Calculated properties

Hf3P [I-4, tetragonal] was studied in r²SCAN, where its density equals 12.40 g/cm³, its energy above competing phases equals 13 meV/atom, its cohesive energy equals 6.47 eV/atom and its states at Fermi level equals 0.47 per eV per atom.

Pt5SnP [P4/mmm, tetragonal] was studied in r²SCAN, where its density equals 16.80 g/cm³, its energy above competing phases equals 19 meV/atom, its cohesive energy equals 5.42 eV/atom and its states at Fermi level equals 0.33 per eV per atom.

Within r²SCAN, GeIr2O6 [P-421m] is found to have a density of 10.01 g/cm³, an energy above competing phases of 7 meV/atom, a cohesive energy of 5.14 eV/atom and a states at Fermi level of 0.30 per eV per atom.

SrMg2SnGe [P4/mmm, tetragonal] (superlattice with a 2 + 2 repeat) was studied in r²SCAN, where its density equals 4.244 g/cm³, its mean distance to the nearest neighbour equals 2.908 Å, its lattice constant a equals 4.626 Å, its lattice constant c equals 11.98 Å, its mean distance from Sn to its 5 nearest neighbours equals 2.893 Å and its mean distance from Ge to its 5 nearest neighbours equals 2.728 Å.

Ca2TiSiO6 [Fm-3m, cubic] was studied in r²SCAN, where its density equals 4.11 g/cm³, its energy above competing phases equals 82 meV/atom and its cohesive energy equals 6.34 eV/atom.

Within r2SCAN+rVV10, TiTaF [Cm, monoclinic] is found to have a density of 9.36 g/cm³.

Within r2SCAN+rVV10, NaCl-type LaN is found to have a density of 6.86 g/cm³ and a cohesive energy of 6.10 eV/atom. Measurements on it find a density of 6.85 g/cm³ and a cohesive energy of 1205 kJ/mol (heats of formation).

Y2TiAu6 [P6/mmm, hexagonal] was studied in GGA-PBEsol, where its density equals 13.54 g/cm³, its mean distance to the nearest neighbour equals 2.797 Å, its lattice constant a equals 8.063 Å, its lattice constant c equals 3.066 Å and its mean distance from the Au site to its 11 nearest neighbours equals 2.978 Å.

ScNiB2 [Cmcm] was studied in r²SCAN, where its density equals 5.15 g/cm³, its energy above competing phases equals 24 meV/atom, its cohesive energy equals 5.97 eV/atom and its states at Fermi level equals 0.39 per eV per atom.

Within r2SCAN+rVV10, amorphous Sn55Ga28Zn17 oxide (remark: a learned potential made the glass) is found to have a density of 6.241 g/cm³, a Young's modulus of 122.696 GPa, a mean coordination of the cations of 5.359, a mean bond length of 2.020 Å and a formation energy of -1.800 eV/atom.

Within r²SCAN, LiAg2Cl3 [P-3m1, trigonal] is found to have a density of 4.56 g/cm³, an energy above competing phases of 15 meV/atom and a cohesive energy of 2.97 eV/atom.

Within r2SCAN+rVV10, Fe3TaSe5 [C2/m, monoclinic] is found to have a density of 7.27 g/cm³, an energy above competing phases of 109 meV/atom, a cohesive energy of 4.53 eV/atom and a states at Fermi level of 0.59 per eV per atom.

SrCaO2 [R-3m] (2 + 2 superlattice) was studied in r²SCAN, where its density equals 4.265 g/cm³, its mean distance to the nearest neighbour equals 2.484 Å, its lattice constant a equals 3.527 Å, its lattice constant c equals 34.64 Å, its mean distance from Sr to its 6 nearest neighbours equals 2.545 Å and its mean distance from Ca to its 6 nearest neighbours equals 2.448 Å.

Ca4Sb2Te [I-42d] was studied in r²SCAN, where its density equals 4.14 g/cm³, its energy above competing phases equals -15 meV/atom and its cohesive energy equals 3.68 eV/atom.

Within r²SCAN, Rb2SiH6 [Fm-3m, cubic] is found to have a density of 2.553 g/cm³, a mean distance to the nearest neighbour of 1.893 Å, a lattice constant a of 8.110 Å and a mean distance from Rb to its 12 nearest neighbours of 2.898 Å. Experimentally, it has a = 8.157 Å (powder X-ray diffraction).

Within r²SCAN, Ni85P6Ta9 metallic glass (remark: a learned potential made the glass) is found to have a density of 10.016 g/cm³ and a formation energy of -0.088 eV/atom.